Q: What does LDA give for O1 Sc6 (P$\bar{3}$1m, No. 162) (at 2 GPa)?
A: The DOS near E$_{F}$ (about ±0.2 eV) is 1.401 states/eV per atom.

Q: What does r2SCAN give for Ca2Au3Al4Si2 (Cmmm)?
A: The small-sphere absorption in water over the 400–700 nm range is 20 μm²/μm³ and the small-sphere absorption in water over the 700–1350 nm range is 7.4 μm²/μm³.

Q: What does r2SCAN give for Cu1 Ge1 Hf1 (I4/mmm, No. 139)?
A: The enthalpy of formation is -0.55 eV atom⁻¹.

Q: What does PBEsol give for Re5RuB2 (Amm2)?
A: The net spin moment is 0.00 μB per atom.

Task: estimate the r2SCAN result for BaCu2Te2 (Pnma).
Answer: lattice constant a 10.13 Å, cell length b 4.447 Å and lattice parameter c 11.48 Å
In experiments on it, a = 10.124, b = 4.458, c = 11.464 Å (powder X-ray diffraction, on the paper's own axes).

Q: What does r2SCAN+DMFT at 600 K with a fixed double counting, paramagnetic give for Co4 Ga5 Ni1 (P4/m, No. 83) (double counting: fixed, kelvin: 600)?
A: The E$_{g}$ (DMFT, paramagnetic) is 0.0 eV.

Task: estimate the r2SCAN result for SnO(SeO3) (Ima2).
Answer: single-crystal elastic constant C11 236 GPa, single-crystal elastic constant C12 32.8 GPa, single-crystal elastic constant C13 27.3 GPa, single-crystal elastic constant C22 83.3 GPa, single-crystal elastic constant C23 17.4 GPa and single-crystal elastic constant C33 131 GPa

Q: What does HSE06 give for pavonite (AgBi$_{3}$S$_{5}$)?
A: The V/N is 25.2 Å^3/atom.
Measurements on AgBi3S5 (C2/m) find a volume of 24.56 Å³/atom (293 K, diffraction).

Q: What does SCAN give for L12 scandium trialuminide?
A: The bulk elastic modulus is 93 GPa.
When it is measured, the bulk modulus is 99 GPa (L1_2, 298 K).

Task: estimate the r2SCAN result for Al14 Si1 Ta2 Zn3 (P4/mmm, No. 123).
Answer: enthalpy of formation -0.03 eV atom⁻¹

Q: What does r2SCAN give for Ag5Hg4P8Cl5 (C2/m)?
A: The nearest-neighbour P–P distance is 2.19 Å, the Ag–P nearest-neighbor distance is 2.41 Å, the Hg–P nearest-neighbor distance is 2.44 Å, the Ag–Cl nearest-neighbor distance is 2.70 Å and the Hg–Cl nearest-neighbor distance is 2.90 Å.

Task: estimate the PBEsol result for Ga1 Pd2 Y2 (P4/mbm, No. 127).
Answer: shear modulus (VRH average) 28.79 GPa, VRH-averaged elastic modulus E 78.51 GPa, c$_{11}$ 112.7 GPa, c$_{12}$ 86.21 GPa, c$_{13}$ 84.91 GPa and c$_{33}$ 128.0 GPa

Task: estimate the HSE06 result for Cd2 Hg1 S1 Se2 (Cmc2$_{1}$, No. 36).
Answer: computed minimum direct band gap 1.20 eV, computed electronic band gap E$_{g}$ with SOC included 1.11 eV and computed smallest direct gap including spin–orbit coupling (SOC) 1.11 eV

Q: What does r2SCAN+rVV10 give for Gd1 Se3 Yb1 (Cmcm, No. 63)?
A: The EFG V$_{zz}$ (Gd) is -10.5 ×10²¹ V/m², the EFG asymmetry parameter η at the Gd site is 0.86, the size of the Gd NMR quadrupolar coupling C$_{Q}$ is 323 MHz and the maximum gadolinium nuclear quadrupole resonance (NQR) frequency is 181 MHz.

Task: estimate the MACE-MPA-0 (machine-learned potential) result for Ba1 Ca1 In2 O2 Sr4 (I4/mmm, No. 139).
Answer: V/N 28.7 Å^3/atom

Task: estimate the r2SCAN+rVV10 result for CaV2F12 (P-1).
Answer: avg. Bader charge (Ca) 1.72 e, avg. Bader charge (V) 2.63 e and avg. Bader charge (F) -0.58 e

Task: estimate the r2SCAN with HSE06 band edges result for an Al monovacancy in Al4 O8 Si1 (C2/m, No. 12) (site 4i at 0.46 0 0.28).
Answer: number of unpaired electrons per defect of charge -2 1 and number of unpaired electrons per defect of charge -3 0.00

Q: What does r2SCAN+U give for F6 Fe1 Mn1 (C2/c, No. 15)?
A: The maximal altermagnetic spin-splitting energy is 0.33 eV, the mean altermagnetic band splitting is 0.107 eV and the energy gain of the most stable altermagnetic configuration over the lowest non-altermagnetic one is 2.9 meV per magnetic atom.

Task: estimate the r2SCAN result for Sm3Ru4Ge13 (Pm-3n).
Answer: V/N 18.5 Å^3/atom
Experimentally, it has a volume of 18.32 Å³/atom (diffraction).

Q: What does r2SCAN+SOC give for a neutral Pt monovacancy in Mg2 Pd1 Pt1 (Cmmm, No. 65) (32-atom cell)?
A: The DOS near E$_{F}$ (about ±0.4 eV) is 0.257 states/eV per atom.

Q: What does r2SCAN + spin-orbit coupling give for Ac1 N4 P1 Zn2 (I$\bar{4}$2m, No. 121)?
A: The SOC-induced valence-band spin splitting is 1 meV and the conduction-band spin splitting is 0.00 meV.

Task: estimate the r2SCAN+rVV10 result for C14H8Cl2CuO4 (P21/c).
Answer: convex hull distance ΔE$_{hull}$ 288 meV per atom, atomisation energy per atom 5.23 eV atom⁻¹ and crystallographic density D$_{x}$ 2.03 g cm⁻³

Task: estimate the r2SCAN+rVV10 result for Fd-3m ZnAl2O4(111) on P63/mmc MgMoN2(0001).
Answer: smallest cross-interface atomic separation 2.01 Å

Task: estimate the r2SCAN+rVV10 result for barium oxychloride (Ba$_{4}$OCl$_{6}$) (P6$_{3}$mc, No. 186).
Answer: hole effective mass m$_{h}$* in the (001) plane 9.8 mₑ and m$_{h}$* (∥ c) 16 mₑ